{"compound": "1T-CrTe2", "space_group": "P-3m1", "method": "SCAN", "spin moment at the Cr site [Bohr magnetons]": 2.97}
{"compound": "Cs3Tl(SeO3)2", "space_group": "P-3m1", "method": "DFT-r2SCAN", "calculated energy band gap [eV]": 3.31}
{"compound": "GaCr(BO3)2", "space_group": "R-3", "method": "r2SCAN+U", "E_hull [meV/atom]": 0.0, "ρ [g/cc]": 4.61}
{"compound": "CuGePS", "space_group": "R3m", "method": "DFT-HSE06", "remark": "without LO-TO splitting", "highest-frequency Γ mode without LO–TO splitting [1/cm]": 426}
{"compound": "BaMg2In2", "space_group": "I4/mmm", "method": "DFT-r2SCAN", "hyperbolic bandwidth [eV]": 0.00, "average interband ε₂ between 800 and 2500 nm": 17}
{"compound": "BaMgAu2Ga2", "space_group": "P-3m1", "method": "DFT-r2SCAN", "Drude plasma energy ħΩ_p [eV]": 5.04, "Fermi-surface rms average of v_F [×10⁵ m/s]": 7.73, "bulk resistivity × electron mean free path [×10⁻¹⁶ Ω m²]": 16.4, "minimum plasma frequency [eV]": 1.04, "maximum plasma energy ħω_p [eV]": 6.13, "product of bulk resistivity and mean free path (ρ_0λ) along the optimal axis [×10⁻¹⁶ Ω m²]": 11.2}
{"compound": "Rb3Nd2BiSe6", "space_group": "C2/m", "method": "r2SCAN+rVV10", "electron mass 4° off the ab-plane normal [m_0]": 0.66, "electron m* (∥ b) [m_0]": 0.87, "electron effective mass in a direction tilted 4 degrees from the a axis [m_0]": 0.90}
{"compound": "Ba2ScAlS5", "space_group": "Cmc2_1", "method": "r2SCAN+rVV10", "E_hull [meV/atom]": 21, "cohesive energy E_c [eV per atom]": 5.22, "ρ [g/cc]": 3.77}
{"compound": "GeP2S6", "space_group": "R3", "method": "r2SCAN + spin-orbit coupling", "remark": "The undoped crystal's own electrons and holes change the coefficient by 10 μV/K or more up to 10¹⁸ per cm³ at 900 K, and the second set's often at heavier doping and lower temperature too. Those values hang on the gap, and on giving electrons and holes the same relaxation time. r2SCAN usually makes a gap too narrow. HSE06 gives these bands a gap of 1.79 eV", "intrinsic conductivity normalised by the relaxation time τ at 600 K [×10¹⁸ per Ω m s]": 0.00013, "intrinsic conductivity normalised by the relaxation time τ at 900 K [×10¹⁸ per Ω m s]": 0.011}
{"compound": "Cm ScAl3N4(010) [wurtzite (11-20)] on P42/mnm SnO2(101)", "method": "r2SCAN+rVV10", "work of separation W_sep [J m-2]": 2.28, "minimum distance across the interface d_min [Å]": 1.71, "dipole-induced potential shift at the interface [eV]": -2.36}
{"compound": "CsBiF6", "space_group": "R-3", "system": "interstitial F, in the growth that favours it most", "method": "r2SCAN with HSE06 band edges", "energy of defect formation with the Fermi level at the gap centre [eV]": 1.86}
{"compound": "TlMnF4", "space_group": "C2/c", "method": "r2SCAN+U", "effective hole mass along the crystallographic c axis [m_0]": 3.1, "hole effective mass along b [m_0]": 3.6, "hole effective mass along a* [m_0]": 12}
{"compound": "Li4Ta3W4Re3N16", "space_group": "Amm2", "method": "DFT-PBEsol", "calculated energy band gap [eV]": 0.35}
{"compound": "CsCl-type NdZn(110) on a monoclinic ScAl3N4(010) [wurtzite (11-20)] substrate", "method": "r2SCAN+rVV10", "minimum distance across the interface d_min [Å]": 2.08, "dipole-induced potential shift at the interface [eV]": 0.453}
{"compound": "Ni2In-type BaF2", "system": "P = 8 GPa", "observed": "BaF2 (Fm-3m) at ambient pressure: volume = 19.86 Å³/atom (diffraction)", "method": "DFT-PBEsol", "V/N [Å3/atom]": 14.8}
{"compound": "Ca2LaNbO6", "space_group": "Pc", "system": "O vacancy, site 2a at 0.39 0.43 0.19", "method": "r2SCAN with HSE06 band edges", "remark": "further charges may be stable", "zero-phonon transition energy for hole capture by the q = +1 defect [eV]": 3.54, "E_rel (h⁺ capture at q = +1) [eV]": 0.98, "avg. phonon energy (h⁺ capture at q = +1) [meV]": 51, "classical hole capture barrier (q = +1) [eV]": 1.69, "vertical emission energy for radiative hole capture by the +1 state [eV]": 2.57, "emission linewidth at 300 K for hole capture by the +1 charge state [eV]": 0.60}
{"compound": "CuAl2-type Ta2Ni", "space_group": "I4/mcm", "system": "sodium at the tantalum position, substituted fraction x = 1/16", "method": "PET-OMat-S (machine-learned potential)", "energy of substitution [eV]": 3.45}
{"compound": "InSnTe", "space_group": "R-3m", "method": "r2SCAN+rVV10", "E_hull [meV/atom]": 16, "cohesive energy E_c [eV per atom]": 3.15, "ρ [g/cc]": 5.58, "E_form (SOC) [eV per atom]": -0.275}
{"compound": "Sr2Pd3P3", "space_group": "Immm", "method": "DFT-r2SCAN", "L*": 66, "a* (CIELAB colour)": 4, "b*": 0.00, "CIELAB chroma C*": 4}
{"compound": "Na2Pt3O8", "space_group": "C2/m", "method": "DFT-r2SCAN", "main component V_zz of the EFG tensor at Na [×10²¹ V/m²]": -0.49, "sodium electric field gradient (EFG) asymmetry parameter": 0.77, "abs(C_Q) for Na [MHz]": 1.23, "highest Na NQR frequency [MHz]": 0.671}
{"compound": "Ba2SrBN3", "space_group": "P4/mmm", "method": "r2SCAN + spin-orbit coupling", "remark": "The undoped crystal's own electrons and holes change the coefficient by 10 μV/K or more up to 10¹⁸ per cm³ at 900 K, and the second set's often at heavier doping and lower temperature too. Those values hang on the gap, and on giving electrons and holes the same relaxation time. r2SCAN usually makes a gap too narrow", "intrinsic a-axis thermopower at 600 K [μV K⁻¹]": -898, "intrinsic a-axis thermopower at 900 K [μV K⁻¹]": -610, "undoped thermopower at 600 K with ∇T along c [μV K⁻¹]": 786, "undoped thermopower at 900 K with ∇T along c [μV K⁻¹]": 547}
{"compound": "Li2HP3O9", "space_group": "P1", "method": "DFT-r2SCAN", "calculated lowest direct bandgap [eV]": 6.66}
{"compound": "stringhamite (CaCuSiO4·H2O)", "method": "r2SCAN+U", "calculated energy band gap [eV]": 2.49}
{"compound": "Rb2KRhCl6", "space_group": "P-3m1", "method": "r2SCAN+rVV10", "Pugh's ratio B/G": 1.52, "compressional wave velocity [km/s]": 2.80, "transverse speed of sound [km/s]": 1.66, "mean sound velocity v_m [km/s]": 1.84, "θ_D [K]": 173, "theoretical minimum κ_L [W/mK]": 0.34}
{"compound": "MnZrO3", "space_group": "R3c", "system": "-0.75% biaxial strain in the (0001) plane", "method": "DFT (LDA)", "calculated energy band gap [eV]": 1.88}
{"compound": "KLuO2", "space_group": "R-3m", "system": "neutral lutetium-site vacancy, 28-atom simulation cell", "method": "TM", "total magnetic moment per cell [Bohr magnetons]": 3.001, "largest single-site spin moment (m_max) [Bohr magnetons]": 0.269}
{"compound": "Ba2Lu(BO3)2Cl", "space_group": "P2_1/m", "method": "DFT-r2SCAN", "energy spacing of the two uppermost valence bands [eV]": 0.03}
{"compound": "Ca2CoPt3", "space_group": "C2/m", "method": "DFT-r2SCAN", "V/N [Å3/atom]": 18.0}
{"compound": "K6Po2Se", "space_group": "Immm", "method": "r2SCAN shifted to the HSE06 gap + spin-orbit coupling", "calculated blueshift of the absorption onset from the bandgap [eV]": 0.15, "optical absorption edge at 10 μm⁻¹ (direct transitions only) [eV]": 3.06, "direct absorption coefficient at 589 nm [per μm]": 2.0, "ideal PCE at 0.5 μm absorber thickness (direct transitions only) [%]": 20.7}
{"compound": "KFe4B4", "space_group": "P4_2/n", "method": "DFT-r2SCAN", "net magnetic moment μ [μB/atom]": 0.00}
{"compound": "NaSr3IrO6", "space_group": "R-3c", "method": "DFT-r2SCAN", "electron effective mass m_n* (density of states) [m_0]": 3.4, "effective DOS N_c (T = 300 K) [cm⁻³]": 1.6e+20, "energy of the next same-spin conduction band above the lowest conduction band [eV]": 0.01, "hole effective mass m_p* [m_0]": 8.6, "m*_DOS,h [m_0]": 5.7, "effective density of states in the valence band at 300 K [cm⁻³]": 3.4e+20}
{"compound": "MnPd5Sn", "space_group": "P4/mmm", "method": "DFT-r2SCAN", "V/N [Å3/atom]": 16.6}